{"formula": "zinc(II) oxide (ZnO)", "case": "+3.6% (0001) biaxial strain", "lab value": "unstrained ZnO (P63mc): electron mass = 0.28 m_e (density-of-states)", "xc": "PBE", "mean electron effective mass [electron masses]": 0.14}
{"formula": "MgGeSb2I4", "sg": "P3m1", "xc": "r²SCAN", "mean electron effective mass [electron masses]": 0.40}
{"formula": "defect chalcopyrite cadmium thiogallate", "lab value": "electron mass = 0.19 m_e (single crystal, in the basal plane, 10 K, analysis of measured exciton spectra)", "xc": "TASK", "mean electron effective mass [electron masses]": 0.29}
{"formula": "wurtzite magnesium selenide", "sg": "P63mc", "case": "-2% (0001) biaxial strain", "xc": "PBE", "mean electron effective mass [electron masses]": 0.20}
{"formula": "CdZn3O4", "sg": "P-43m", "case": "on the lattice of MgZn3O4", "xc": "PBEsol", "remark": "doubtful: the gap is so narrow that the bands may be inverted", "mean electron effective mass [electron masses]": 0.07}
{"formula": "gamma-CuI", "sg": "F-43m", "case": "-1% biaxial strain in the (111) plane", "lab value": "unstrained CuI (γ, zincblende, F-43m): electron mass = 0.3 m_e", "xc": "rSCAN", "mean electron effective mass [electron masses]": 0.18}
{"formula": "GaB2N2P", "sg": "P3m1", "case": "on the lattice of AlB2N2P", "xc": "r2SCAN+SOC", "mean electron effective mass [electron masses]": 0.41}
{"formula": "InBPSb", "sg": "R3m", "case": "+1.5% (0001) biaxial strain", "xc": "PBE", "mean electron effective mass [electron masses]": 0.20}
{"formula": "yttrium aluminum nitride (YAlN2)", "sg": "P3m1", "xc": "r²SCAN", "mean electron effective mass [electron masses]": 0.27}
{"formula": "c-boron phosphide", "case": "uniaxial [001] strain of +2.4%", "lab value": "unstrained BP (zincblende, F-43m): electron mass = 0.67 m_e (300 K)", "xc": "r²SCAN", "mean electron effective mass [electron masses]": 0.30}
{"formula": "scandium aluminum nitride (ScAlN2)", "sg": "R-3m", "case": "+1.6% biaxial (0001) strain at constant perpendicular cell length", "xc": "PBEsol", "mean electron effective mass [electron masses]": 0.36}
{"formula": "aluminum arsenide (AlAs)", "case": "P = 2 GPa", "lab value": "AlAs (F-43m) at ambient pressure: electron mass = 0.71 m_e (low temperature)", "xc": "PBEsol", "mean electron effective mass [electron masses]": 0.30}
{"formula": "cubic lithium iodide", "xc": "PBE+D3", "remark": "doubtful", "mean electron effective mass [electron masses]": 0.29}
{"formula": "2H-molybdenum ditelluride", "case": "ultrathin sheet, 3-layer", "xc": "LDA (VWN)", "mean electron effective mass [electron masses]": 0.54}
{"formula": "monoclinic aluminium niobate", "xc": "PW91", "remark": "doubtful", "mean electron effective mass [electron masses]": 1.33}
{"formula": "HfGeTe4", "sg": "Pmn21", "xc": "r²SCAN", "mean electron effective mass [electron masses]": 0.54}
{"formula": "Sr2HfSnO6", "sg": "P21/m", "xc": "r²SCAN", "mean electron effective mass [electron masses]": 0.42}
{"formula": "Mo4S3Te5", "sg": "Cm", "xc": "r2SCAN+rVV10", "mean electron effective mass [electron masses]": 0.61}
{"formula": "scandium indium nitride (ScInN2)", "sg": "P3m1", "xc": "PBE", "mean electron effective mass [electron masses]": 0.20}
{"formula": "sodium silver oxide (NaAgO)", "sg": "Cmme", "xc": "r²SCAN", "mean electron effective mass [electron masses]": 0.94}
{"formula": "magnesia (MgO)", "case": "uniaxial [001] strain of +1.6%", "xc": "PBE+D3", "mean electron effective mass [electron masses]": 0.35}
{"formula": "yttrium indium oxide (YInO3)", "sg": "R32", "xc": "PBE", "mean electron effective mass [electron masses]": 0.33}
{"formula": "3C-silicon carbide", "case": "shear strain of +3.6% between the [001] and [110] directions", "lab value": "unstrained SiC (zincblende, F-43m): electron mass = 0.31 m_e", "xc": "PBE+D2", "remark": "doubtful", "mean electron effective mass [electron masses]": 0.29}
{"formula": "cesium silver bromide (CsAgBr2)", "sg": "Cmcm", "xc": "r2SCAN+rVV10", "mean electron effective mass [electron masses]": 0.34}